Simulation summary

MACE-MPA-0 (machine-learned potential) gives trigonal TiSiC2 in P3m1 (remark: without LO-TO splitting) a highest zone-center phonon of 636 cm-1.

r2SCAN gives orthorhombic platinum silicide a formation energy of -0.69 eV/atom. As measured, PtSi (Pnma) has a formation enthalpy of -120 kJ/mol, or -0.62 eV/atom (298.15 K).

PET-OMAD-S (machine-learned potential) gives tetragonal ScMg4 in I4/m a lowest optical phonon at the zone centre (negative if imaginary) of 157.2 cm⁻¹.

PBE predicts that ζ-Fe2N-type ditungsten carbide has a density of states within about 0.4 eV of the Fermi level of 0.491 states/eV per atom.

PBEsol predicts that rhombohedral AgScS2 in R-3m has an elastic constant C13 of 66.98 GPa, an elastic constant C33 of 101.2 GPa, an elastic constant C44 of 2.04 GPa and a Poisson's ratio (Hill average) of 0.427.

PBE+U predicts that CuAuBrI in Pmm2 has a volume of 29.3 Å³/atom.

HSE06 gives Na2CuN in Pbcm a formation energy of 0.10 eV/atom.

r2SCAN predicts that tetragonal ThCo2B2N in I4/mmm has a density of 9.83 g/cm³, an energy above competing phases of 66 meV/atom, a cohesive energy of 6.17 eV/atom and a states at Fermi level of 0.43 per eV per atom.

r2SCAN predicts that cubic bismuth in Fm-3m has a density of 11.08 g/cm³, a cohesive energy of 1.98 eV/atom and a states at Fermi level of 0.697 per eV per atom. As measured, Bi (R-3m) has a density of 9747 kg/m³ and a cohesive energy of 2.15 eV per atom (0 K).

r2SCAN, of the electrons alone, at long wavelengths predicts that orthorhombic K3Ba3AsP2 in Cmcm has a birefringence of 0.023 and a refractive index of 2.634.

PBEsol predicts that HfNbCSi in P4/mmm has a bulk modulus of 182 GPa.

r2SCAN+U gives trigonal Ba8Co6Nb2O23 in P-3m1 a formation energy of -2.40 eV/atom.